triclinic C20H28N2O4 (P-1, #2)
functional: r²SCAN+rVV10 shifted to the HSE06 gap
refractive index at 589 nm (at 45° from a): 1.62
refractive index at 589 nm (at 51° from a): 1.73
refractive index at 589 nm (at 35° from b): 2.18

cubic Hf(BH4)4 (P-43m, #215)
functional: r²SCAN+rVV10
cohesive energy with spin-orbit coupling: 3.48 eV/atom

Hf3Sn (Pm-3m)
functional: LDA (VWN)
density of states within about 0.2 eV of the Fermi level: 1.026 states/eV per atom
mean Fermi velocity: 3.116 10⁵ m/s

LuHfN2 (R-3m), neutral N vacancy
functional: PBEsol
change of the net moment by a vacancy: 0.00 μB

monoclinic PtTi2Se6 (C2/m, #12)
functional: r²SCAN+rVV10
mean Bader charge (Pt): 0.17 e
mean Bader charge (Ti): 1.73 e
mean Bader charge (Se): -0.60 e

rhombohedral Pb4HgSSe4 (R3m, #160)
functional: r2SCAN
remark: without LO-TO splitting
top optical phonon: 224 cm⁻¹

tetragonal Y2Au3Zn4Ga (P-4m2, #115)
functional: r2SCAN
states at the Fermi level: 0.44 per eV per atom

triclinic RbH2I3O9(001) (P1, #1), O (out of HO2) termination above H, from the bulk band edges
functional: r2SCAN
surface ionization energy: 7.3 eV

Co2Pt2Cu3 (C2/m), +1.5% biaxial strain in the (001) plane, other dimensions held
functional: PBEsol
mean distance to the nearest neighbour: 2.522 Å
shortest distance from Cu to its first shell of neighbours: 2.494 Å
longest distance from Cu to its first shell of neighbours: 2.753 Å

hcp Tb
functional: MS2
elastic constant C33: 86.7 GPa
elastic constant C44: 23.3 GPa
elastic constant C66: 26.3 GPa
measured: C33 73.3 GPa (295 K, measured values compiled by Hearmon), C44 21.4 GPa (single crystal, 295 K, ultrasonic pulse superposition)

rhombohedral Pb6HgSTe6 (R3m, #160)
functional: r2SCAN
mean electron mass: 0.33 electron masses

tetragonal Sc2PdGa9 (P4/mmm, #123)
functional: r2SCAN
elastic constant (C11): 137 GPa
elastic constant (C12): 57.4 GPa
elastic constant (C13): 64.9 GPa
elastic constant (C33): 133 GPa
elastic constant (C44): 33.8 GPa
elastic constant (C66): 26.2 GPa